Computed values

When CaMnNiP2 (I-4m2) is calculated with r²SCAN, the elastic constant (C11) is 198 GPa, the elastic constant (C12) is 31.6 GPa, the elastic constant (C13) is 51.2 GPa, the elastic constant (C33) is 106 GPa, the elastic constant (C44) is 72.7 GPa and the elastic constant (C66) is 53.6 GPa.
We ran AM05 on BaSr2CaSe2S2 (P2/m) (remark: doubtful) and found that its mean electron effective mass is 0.40 m_e.
We ran r²SCAN on ScCo on 3C-SiC(001) and found that its interface energy is 1.52 J/m².
When Li2OsCl6 (R-3) is calculated with r2SCAN+rVV10, the volume is 20.8 Å³/atom.
When Ti5WRh4 (P4/mmm) is calculated with r²SCAN, the mean interband ε2 from 800 to 2500 nm is 40.
We ran r2SCAN+U on Mg7Ni16SnO32 (I-42m) (remark: the magnetic order is undecided) and found that its largest atomic moment is 1.24 μB, its magnetisation is 0.37 T, its size of the spin polarisation at Fermi level is 100 % and its lead of parallel spins over the best other order is 6 meV per magnetic atom.
When γ-Ge3N4 (Fd-3m) is calculated with HSE06+D3, the elastic constant C33 is 440 GPa, the elastic constant C44 is 256 GPa and the elastic constant C66 is 256 GPa.
When CaMg4Ga (Pmma) is calculated with r²SCAN, the quadrupole coupling size (Ga) is 18.4 MHz and the highest NQR line (Ga) is 9.19 MHz.
We ran r²SCAN on Rb2TiO3 (Cmce) and found that its electronic permittivity is 2.85, its ionic permittivity is 4.90, its refractive index is 1.69, its birefringence is 0.026, its reflectance below the gap is 0.065 and its electronic polarisability is 10.9 Å³ per formula unit.
We ran r2SCAN+rVV10 on K2BaNp2S7 (I4/mmm) and found that its volume is 28.8 Å³/atom.
We ran r2SCAN+rVV10 on amorphous Si14.9Ba14.1Al13.6O43.6N13.8 (remark: a learned potential made the glass) and found that its electronic dielectric constant is 3.10 and its static dielectric constant is 10.8.
When chalcopyrite CdSiAs2 (I-42d) (+2% biaxial strain in the (100) plane) is calculated with PET-MAD-S 1.6 (machine-learned potential), the volume is 24.4 Å³/atom.
We ran r2SCAN+rVV10 on BaCeP2 (R-3m) and found that its field gradient Vzz (P) is 0.72 ×10²¹ V/m² and its field gradient's asymmetry (P) is 0.00.
We ran r2SCAN+rVV10 on GaAs(110) on cubic ZrO2(110) and found that its work of separation is 0.74 J/m², its shortest distance across is 1.80 Å and its interface dipole is 1.43 eV.
When Ti3FePd2Al3 (P-62m) is calculated with r2SCAN + spin-orbit coupling, the orbital moments (spins along c, Ti) is -0.005 μB, the orbital moments (spins along c, Pd) is 0.005 μB, the orbital moments (spins along a, Ti) is -0.001 μB and the orbital moments (spins along a, Pd) is 0.005 μB.
When RaBa2PbTe4 (Cmmm) is calculated with r²SCAN, the formation energy is -1.66 eV/atom.
We ran DD-RSH-CAM on interstitial Cu in hexagonal diamond Si (P63/mmc) and found that its transition level above valence band (+1/0) is 0.67 eV and its transition level below conduction band (+1/0) is 0.24 eV. Measurements on Si (Fd-3m) find a defect level below the conduction band of 0.15 eV (for Cu, donor, interstitial Cu).
When TaPd6Au (P4/mmm) is calculated with r²SCAN, the interband ε2 (0.5 eV) is 28, the interband ε2 (0.75 eV) is 17, the interband ε2 (1 eV) is 19, the interband ε2 (1.25 eV) is 25, the interband ε2 (1.5 eV) is 30 and the interband ε2 (2 eV) is 45.
We ran HSE on LaAuO2 (R-3m) (+1.5% (0001) biaxial strain, out-of-plane dimension fixed) and found that its lowest optical phonon at the zone centre (negative if imaginary) is 80.84 cm⁻¹.
When TiSi2O5 (P-1) is calculated with r2SCAN+U, the formation energy is -2.98 eV/atom.
When CoTi2O2(PO4)2 (P21/c) (at 600 K) is calculated with r2SCAN+U, the frequency below which heat is carried in 100 nm grains (50%) is 84 cm-1 and the frequency below which heat is carried in 100 nm grains (90%) is 599 cm-1.
We ran r2SCAN+U+rVV10 on WOCl3 (P42/mnm) and found that its electron density of states mass is 4.6 m_e, its effective density of conduction states at 300 K is 2.5e+20 per cm³, its distance to the next conduction band of its spin is 0.35 eV, its hole mass is 19 m_e, its hole density of states mass is 11 m_e and its effective density of valence states at 300 K is 8.8e+20 per cm³.
We ran r²SCAN on Zn2SnGeP4 (I-4) (remark: signs depend on the cell's orientation) and found that its second-harmonic coefficient (d14) is -81.6 pm/V and its second-harmonic coefficient (d31) is -12.5 pm/V.
We ran BLYP on K2SiO3 (P21/c) (remark: it relaxed far from the starting structure) and found that its volume is 18.4 Å³/atom. Experiment gives it a volume of 16.80 Å³/atom (diffraction).
We ran r²SCAN on LaMoN3 (P4mm) and found that its density is 6.71 g/cm³, its energy above competing phases is 20 meV/atom, its cohesive energy is 5.87 eV/atom and its states at Fermi level is 0.10 per eV per atom.
When Nb3W13 (Amm2) is calculated with r²SCAN, the unscreened plasma energy of free electrons is 6.46 eV, the lowest plasmon is 15.44 eV, the plasmonic quality −ε1/ε2 at 633 nm is 0.05, the sunlight absorbed by an opaque piece is 37 %, the daylight through a 10 nm film is 19 % and the width of hyperbolic range is 0.00 eV.
When orthorhombic CsPbBr3 (+1.6% uniaxial deformation along [010], cell otherwise fixed) is calculated with LAK, the calculated smallest direct gap is 3.504 eV.
When La3Pd2Au4 (C2/m) is calculated with r²SCAN, the interband ε2 (0.5 eV) is 57, the interband ε2 (0.75 eV) is 35, the interband ε2 (1 eV) is 26, the interband ε2 (1.25 eV) is 21, the interband ε2 (1.5 eV) is 15 and the interband ε2 (2 eV) is 7.5.
We ran GGA-PBEsol on the (101) surface of MgIn2Po4 (I-42m) (5.7 Å thick layer) and found that its surface electron affinity is 4.23 eV.
When the (101) surface of AgCu2SbS4 (I-42m) is calculated with r2SCAN+rVV10, the surface energy is 0.51 J/m2.
When Cs2Hf2O5 (C2/m) is calculated with r²SCAN, the volume is 20.3 Å³/atom.
We ran r²SCAN on Cs2Au2Cd3 (C2/m) and found that its interband ε2 (0.5 eV) is 52, its interband ε2 (0.75 eV) is 38, its interband ε2 (1 eV) is 28, its interband ε2 (1.25 eV) is 21, its interband ε2 (1.5 eV) is 15 and its interband ε2 (2 eV) is 7.4.